Simulation summary

When rhombohedral WZnLuLiO$_{6}$ [R3, rhombohedral] is calculated with HSE06 hybrid DFT, the net magnetic moment μ is 0.0 μ_B/atom. We ran r2SCAN meta-GGA on rhombohedral Mg$_{2}$CaTeO$_{6}$ [R3, rhombohedral] and found that its formation energy per atom is -2.4 eV/atom. When a two-dimensional crystal of 3R graphite (C) (3L) is calculated with rev-vdW-DF2, the cleavage energy E$_{cl}$ is 0.4 J/m^2. We ran GW (G0W0 from PBEsol) on antifluorite K2Se [Fm-3m] (on the lattice of K2S) and found that its calculated band gap E$_{g}$ is 4.0 eV. When tetragonal OsCs$_{2}$O$_{4}$Cl$_{2}$ [P-4m2, tetragonal] is calculated with r²SCAN+rVV10, the density is 3.84 g cm⁻³, the ΔE vs. competing phases is 36 meV atom⁻¹ and the cohesive energy (E$_{coh}$) is 4.26 eV/atom. We ran r2SCAN meta-GGA on monoclinic TiHfCa$_{2}$O$_{6}$ [P2$_{1}$/c, monoclinic] and found that its ε$_{inf}$ is 4.76, its min. optical phonon freq. (Γ point) is 95 cm^-1, its maximum zone-center phonon frequency with LO-TO splitting is 802 cm^-1 and its average frequency of the IR-active modes is 169 cm^-1. We ran r²SCAN+U on tetragonal FeAgCsF$_{6}$ [P4/nmm, tetragonal] and found that its formation energy per atom is -2.3 eV/atom. When tetragonal VAg$_{2}$RbS$_{4}$ [I-42m, tetragonal] is calculated with DFT (PBE), the V/N is 25 Å³ per atom. When Al2BAs3 [I-4m2] (-1.5% biaxial strain in the (110) plane) is calculated with DFT (PBEsol), the E$_{strained}$ − E$_{unstrained}$ is 4.161 meV atom⁻¹ and the average in-plane stress (tensile positive) is -2.242 GPa. When Ba2Hg [I4/mmm] is calculated with r²SCAN+rVV10, the net magnetic moment μ is 0.0 μ_B/atom. Experimentally, SnO2 (P42/mnm) has a band gap of 3.5 eV (approximate). When rutile SnO2 [P42/mnm] is calculated with HSE06 hybrid DFT, the calculated E$_{g}$^dir is 2.403 eV. When cubic Al$_{2}$Ti [Fm-3m, cubic] is calculated with DFT (PBE), the incompressibility is 71 GPa. When PrScPt [I4/mmm] is calculated with r2SCAN meta-GGA, the density is 8.64 g cm⁻³, the ΔE vs. competing phases is 19 meV atom⁻¹ and the density of states at the Fermi energy is 1.21 per eV per atom. We ran r²SCAN, of the electrons alone, at long wavelengths on rhombohedral AcYCs$_{2}$S$_{4}$ [R-3m, rhombohedral] and found that its refractive index is 2.084 and its birefringence Δn is 0.140. When hexagonal ZnCdS$_{2}$ [P6$_{3}$mc, hexagonal] ((10-10) in-plane biaxial strain of +2%) is calculated with DFT (PBEsol), the calculated band gap E$_{g}$ is 1.1 eV. When orthorhombic NbAsTe [Immm, orthorhombic] is calculated with r²SCAN+rVV10, the G-modulus is 59 GPa and the Young's modulus is 148 GPa. We ran DFT (PBEsol) on double perovskite MoZnBa$_{2}$O$_{6}$ (under biaxial strain of -2.25% in the (001) plane, other dimensions fixed) and found that its CBM effective mass is 1.40 m_e. We ran r2SCAN meta-GGA on tetragonal Ga$_{5}$NiSc [P4/mmm, tetragonal] and found that its incompressibility is 98 GPa. Measurements on unstrained CaSi2 (3-layer polytype, R-3m) find a band gap of 0 eV (metallic, no gap). When 3R-CaSi$_{2}$ (-1.2% [11-20] uniaxial strain) is calculated with r2SCAN meta-GGA, the calculated band gap E$_{g}$ is 0.0 eV. When tetragonal LiRbCl$_{2}$ [P4/nmm, tetragonal] is calculated with r²SCAN+rVV10, the static ε$_{r}$ is 6. We ran r²SCAN+U+rVV10 on monoclinic MnNaO$_{2}$ [C2/m, monoclinic] and found that its calculated min. direct gap is 2.28 eV. When Li2SnBi [P4/mmm] is calculated with r²SCAN+rVV10, the formation energy per atom is -0.4 eV/atom. We ran MACE-MPA-0+D3(BJ) (machine-learned potential) on orthorhombic TiBaO$_{2}$S [Pmm2, orthorhombic] ((010) in-plane biaxial strain of -2.4%) and found that its lowest zone-center optical phonon frequency (negative if imaginary) is -69.04 cm^-1. When hexagonal Pt$_{5}$Gd [P6/mmm, hexagonal] is calculated with DFT (PBE), the G-modulus is 74 GPa and the Young's modulus is 197 GPa. We ran r²SCAN+U on monoclinic FeAg$_{3}$OF$_{4}$ [Pc, monoclinic] and found that its highest magnetic moment on any atom is 3.82 μB, its net magnetization is 0.00 T and its magnetic energy difference ΔE = E$_{other}$ − E$_{FM}$ (lowest-energy other order) is -205.2 meV per magnetic atom. Measurements on SnCu2S3 (Cc) find a surface ionisation energy of 5.18 eV (powder, photoemission yield spectroscopy). We ran SCAN on a monoclinic SnCu$_{2}$S$_{3}$(010) slab [Cc, monoclinic] (11.4 Å thin film) and found that its surface ionisation energy is 5.1 eV. Experimentally, NbN (P-6m2) has a volume of 10.44 Å³/atom (diffraction). When WC-type NbN is calculated with PET-OMAD-S (machine-learned potential), the V/N is 11 Å³ per atom. Measurements on YPO4 (I41/amd) find an optical gap of 8.55 eV (powder, 7 K, exciton peak in VUV luminescence excitation spectrum). We ran TASK on xenotime YPO$_{4}$ and found that its calculated band gap E$_{g}$ is 7.8 eV. We ran r2SCAN meta-GGA on Co3Al2Si2 [Cmmm] and found that its density is 5.74 g cm⁻³, its cohesive energy (E$_{coh}$) is 4.83 eV/atom and its density of states at the Fermi energy is 0.38 per eV per atom. We ran MACE-MPA-0+D3(BJ) (machine-learned potential) on delafossite CuRhO2 [R-3m] (-0.8% biaxial strain in the (0001) plane) and found that its E$_{strained}$ − E$_{unstrained}$ is 0.670 meV atom⁻¹ and its average in-plane stress (tensile positive) is -1.107 GPa. We ran r2SCAN meta-GGA on tetragonal La$_{3}$Ba$_{2}$P$_{3}$H$_{4}$ [I4/mmm, tetragonal] and found that its calculated min. direct gap is 0.26 eV. When rhombohedral Os$_{2}$Sr$_{3}$O$_{9}$ [R-3m, rhombohedral] is calculated with DFT (PBE), the formation energy per atom is -1.9 eV/atom.